CsCdZnCl<sub>5</sub> (space group C2/c) by r2SCAN+rVV10 -> calculated E<sub>g</sub>^dir 4.00 eV
columbium (space group Fd-3m) by HISS -> V/N 18.5 Å^3/atom; vs lab value: Nb (Im-3m): volume = 18.56 Å³/atom (diffraction)
TbAuGe (space group P6<sub>3</sub>mc), (10-12) surface, terminated by Au over Ge and 2 Tb and, on the other side, terminated by Ge over Au and 2 Tb by DFT-r2SCAN -> mean E<sub>surf</sub> 1.16 J/m², directionally averaged mean tensile surface stress f 1.0 N/m
Ba<sub>5</sub>OSe<sub>4</sub> (space group I4) by DFT-HSE06 -> calculated band gap 2.92 eV